Simulation summary

Calculations on cubic SrTcO3 in Pm-3m, cubic with r2SCAN linear response yield a width of the magnon spectrum calculated by linear response of 256 meV, a Weiss constant θ from linear-response Jij of -1098 K and a linear-response magnon speed of 89.2 km s⁻¹.

With PBEsol, we obtain for tetragonal Mg4ReN5 in I4, tetragonal a theoretical density of 5.77 g/cm3.

With r²SCAN, we obtain for the (0001) surface of CaCuSi in P63/mmc a surface energy of 1.20 J/m^2.

With an optimally tuned hybrid with spin-orbit coupling, we obtain for rhombohedral SrHgO2 in R-3m, rhombohedral a calculated energy gap of 4.81 eV.

With HSE06, we obtain for NaLi2NbO4 in Pmn21 an atomic volume of 12.6 Å³/atom.

With r2SCAN+rVV10, we obtain for K3NaP6 in F222 a theoretical density of 2.06 g/cm3 and a cohesive energy of the solid of 3.03 eV atom⁻¹.

With r2SCAN+rVV10, we obtain for AcCu2Si2 in I4/mmm a minimum directional plasma frequency of 5.05 eV, a largest plasma energy ħω_p along any direction of 5.18 eV, a vF (rms) of 7.86 10⁵ m/s, a ρ × λ of 15.2 10⁻¹⁶ Ω m², a ρ0λ along the optimal transport axis of 13.8 10⁻¹⁶ Ω m² and a highest ρλ among the transport axes of 16.1 10⁻¹⁶ Ω m².

Calculations on Ba2BiPbO6 in C2/m with r²SCAN yield an atomic volume of 16.2 Å³/atom.

With PBEsol, we obtain for Ga2BAs3 in I-4m2 a lowest zone-center optical phonon frequency (negative if imaginary) of 67.98 cm⁻¹, an isotropic average of the lattice thermal conductivity tensor at 300 K of 26.66 W/m·K, a lattice thermal conductivity κ⊥ (normal to c) at 300 K of 30.70 W/m·K and an orientation-averaged phonon thermal conductivity at 300 K for isotopically pure material of 27.49 W/m·K.

With r²SCAN, we obtain for tetragonal BaMgPt2 in I4/mcm, tetragonal a theoretical density of 9.95 g/cm3, a cohesive energy of the solid of 4.25 eV atom⁻¹ and a DOS(EF) of 0.051 per eV per atom.

With PBE, we obtain for cubic Ta6SnSb in Pm-3, cubic a total magnetic moment per atom of 0.00 Bohr magnetons per atom.

Calculations on trigonal Cu3In2ScO6 in P-3m1, trigonal (with the lattice vectors of Cu3In2AlO6) with HSEsol yield a calculated energy gap of 2.01 eV.

Calculations on rocksalt cesium hydride with LDA yield a CBM effective mass of 0.41 m_0.

Calculations on K3Li7Be10P10 in Pm with r2SCAN+rVV10 yield a total magnetic moment per atom of 0.00 Bohr magnetons per atom.

With r²SCAN, we obtain for gamma-SnF2 in P41212 a CBM effective mass of 0.67 m_0.

With r²SCAN, we obtain for orthorhombic PdCrO4 in Cmcm, orthorhombic an atomic volume of 12.9 Å³/atom.

With PET-OMAD-S+D3(BJ) (machine-learned potential), we obtain for trigonal GaAl2N3 in P3m1, trigonal an atomic volume of 10.6 Å³/atom.

Calculations on double perovskite Cs2NaScCl6 in Fm-3m with r2SCAN+rVV10 yield an electron DOS mass of 13.96 m_0, a smallest principal value of the conduction-band effective mass tensor of 4.09 m_0, an effective electron mass mn* in the direction of largest mass of 4.09 m_0, a vertical energy gap from the conduction band edge to the next band up of 0.30 eV, a density of states effective mass of holes mdh of 8.52 m_0 and a hole effective mass in the lightest direction of 2.33 m_0.

Calculations on hexagonal MoZr3N4 in P-6m2, hexagonal with PET-OMAD-S (machine-learned potential) yield a lowest zone-center optical phonon frequency (negative if imaginary) of 101.4 cm⁻¹.

Calculations on monoclinic Ga2NbSbO8 in Cm, monoclinic with r²SCAN yield a theoretical density of 5.376 g/cm3, a nearest-neighbor distance averaged over all atoms of 1.893 angstrom, a length of lattice vector a of 12.38 angstrom, a length of lattice vector b of 3.830 angstrom, a c of 6.579 angstrom and a conventional-cell β of 107.3 deg.

With Boltzmann equation in PET-MAD (on a structure that the potential relaxed and DFT didn't), we obtain for O3-NaRhO2 in R-3m, rhombohedral (temperature: 300) a cutoff MFP giving half of the total lattice thermal conductivity at 300 K by the BTE with a machine-learned force field of 68.2 nm.

With PBEsol, we obtain for hexagonal close-packed lutetium (uniaxial [0001] strain of +1%) an atomic volume of 27.6 Å³/atom. Measurements on unstrained Lu (P63/mmc) find a volume of 29.69 Å³/atom (diffraction).

Calculations on rhombohedral TiNb2B6 in R-3m, rhombohedral with PET-OMAD-S (machine-learned potential) yield a G_Hill of 206.9 GPa, an aggregate Young's modulus Y (VRH) of 480.7 GPa, a highest phonon frequency at q = 0 for the cell used in the calculation of 830.2 cm⁻¹, an enthalpy of mixing ΔH_mix from the P6/mmm end members TiB2 and NbB2 of -12.38 meV atom⁻¹, a Poisson's ratio from the Hill-averaged bulk and shear moduli of 0.162 and a polycrystalline P-wave velocity of 9.083 km s⁻¹.

Calculations on orthorhombic BiF3 (bismuth fluoride) in Cmcm, orthorhombic with HSE06 yield a calculated direct gap Eg^dir of 6.88 eV.